{"compound": "L12 Pt3Co", "method": "AM05", "stiffness matrix element C12 [GPa]": 216.4, "stiffness matrix element C44 [GPa]": 135.8, "largest atomic spin magnetic moment [Bohr magnetons]": 1.857, "polycrystalline Poisson's ratio ν (Hill average)": 0.321, "speed of sound (longitudinal, polycrystalline) [km/s]": 4.643, "S-wave velocity of the polycrystalline material [km/s]": 2.382, "experiment": "C44 102 GPa (L12 ordered (Cu3Au type), single crystal, 300 K, inelastic neutron scattering), ordered moment 1.64 μB (Cu3Au type, for Co, atomically ordered)"}
{"compound": "TiCrNiAl", "space_group": "F-43m", "method": "DFT-PBEsol", "stiffness matrix element C12 [GPa]": 148.1, "stiffness matrix element C44 [GPa]": 86.60, "largest atomic spin magnetic moment [Bohr magnetons]": 1.026, "polycrystalline Poisson's ratio ν (Hill average)": 0.351, "speed of sound (longitudinal, polycrystalline) [km/s]": 6.317, "S-wave velocity of the polycrystalline material [km/s]": 3.029}
{"compound": "FeRhPd2", "space_group": "P4/mmm", "system": "on the lattice of FeRhNi2", "method": "DFT-r2SCAN", "stiffness matrix element C12 [GPa]": 414.5, "stiffness matrix element C13 [GPa]": 380.5, "stiffness matrix element C33 [GPa]": 589.6, "stiffness matrix element C44 [GPa]": 227.2, "largest atomic spin magnetic moment [Bohr magnetons]": 3.227, "polycrystalline Poisson's ratio ν (Hill average)": 0.341}